We ran HSE06 on AlGaCuF7 in Imma, orthorhombic and found that its calculated bandgap is 3.15 eV. When HfZr5N6 in P-6m2 is calculated with HISS, the calculated bandgap is 0.00 eV. We ran DD-RSH-CAM with spin-orbit coupling on ZnAlAsS in R3m and found that its calculated bandgap is 2.55 eV. When PdSe2 in P21/c is calculated with optB88-vdW (remark: doubtful: so small a gap may close between the k-points), the calculated bandgap is 0.08 eV. Experiment gives PdSe2 (layered pentagonal, Pbca) a band gap of 0.5 eV (optical transmission and reflection). When ordered SiS1.5Se0.5 in P1, triclinic is calculated with HSE06+D3(BJ), the calculated bandgap is 3.38 eV. We ran HSEsol on Ga2IrV5 in I4/mmm, tetragonal and found that its calculated bandgap is 0.00 eV. We ran HSE06 on Zn2MgBi3O8 in P-1, triclinic and found that its calculated bandgap is 0.00 eV. When AgAu5Se3 in P63/mcm is calculated with r²SCAN+rVV10, the calculated bandgap is 0.00 eV. When Zr2SrBaO6 in I-42m, tetragonal is calculated with DD-r²SCANH, the calculated bandgap is 5.99 eV. We ran evGW@r²SCAN on ScGaAlN3 in Imm2 (at 7.5 GPa) and found that its calculated bandgap is 3.52 eV. When the (0001) surface of Nb3C2 in R-3c (7.5 Å film) is calculated with HSE06, the calculated bandgap is 0.00 eV. We ran LDA (VWN) on GaInB2As4 in Amm2, orthorhombic and found that its calculated bandgap is 0.00 eV. We ran HSE06 on EuReH9 in Cmcm and found that its calculated bandgap is 2.52 eV. We ran r²SCAN on YGdLi2F8 in I-4, tetragonal and found that its calculated bandgap is 6.57 eV. When In4Te3 in Pnnm, orthorhombic is calculated with r²SCAN+rVV10, the calculated bandgap is 0.33 eV. Experiment gives In4Te3 (Pnnm) a band gap of 0.48 eV. We ran QSGW with the vertex on ZnTe (using the r2SCAN-rVV10 relaxed structure) and found that its calculated bandgap is 2.81 eV. When ZnTe (F-43m) is measured, the band gap is 2.25 eV (cubic, 300 K). When Rb4Ca3H10 in I4/mmm is calculated with HSE06, the calculated bandgap is 4.30 eV. When LiPtRhO4 in Imma is calculated with r²SCAN, the calculated bandgap is 1.45 eV. We ran r²SCAN+U on AlCoMgO4 in Imma, orthorhombic and found that its calculated bandgap is 2.93 eV. When ZnTi2N in Cmcm, orthorhombic is calculated with HISS, the calculated bandgap is 0.00 eV. When Zn2PbF6 in P-31m, trigonal is calculated with r²SCAN, the calculated bandgap is 4.58 eV. We ran HSE06 on Li2RbCsS2 in P4mm, tetragonal and found that its calculated bandgap is 3.67 eV. When K2AgAl3F12 in R-3m is calculated with r²SCAN, the calculated bandgap is 4.20 eV. When Ga3Rb in I-4m2, tetragonal is calculated with HSE06, the calculated bandgap is 0.57 eV. When ordered HgSe0.75S0.25 in Pmn21, orthorhombic is calculated with r²SCAN+rVV10, the calculated bandgap is 0.00 eV. When BiInTa2O8 in P-1 is calculated with HSE06, the calculated bandgap is 4.47 eV. We ran HSE06 on ThCe2N3 in P-3m1, trigonal and found that its calculated bandgap is 0.00 eV. We ran HSE06 on a random substitutional alloy of Al0.875Mo0.125N in P63mc, hexagonal and found that its calculated bandgap is 1.50 eV. When Zn3PbS2Te2 in R3m, rhombohedral is calculated with r²SCAN, the calculated bandgap is 0.00 eV. We ran PBEsol on CrTiC2 in R-3m, rhombohedral and found that its calculated bandgap is 0.00 eV. When Co3PdSi4 in R3, rhombohedral is calculated with r²SCAN+rVV10, the calculated bandgap is 0.00 eV. When NbS2 in R-3m, rhombohedral (-3% strain along [11-20], no Poisson relaxation) is calculated with HSE06+D3(BJ), the calculated bandgap is 0.00 eV. In the lab, unstrained NbS2 (2H, P63/mmc) shows a band gap of 0 eV (a metal, no gap).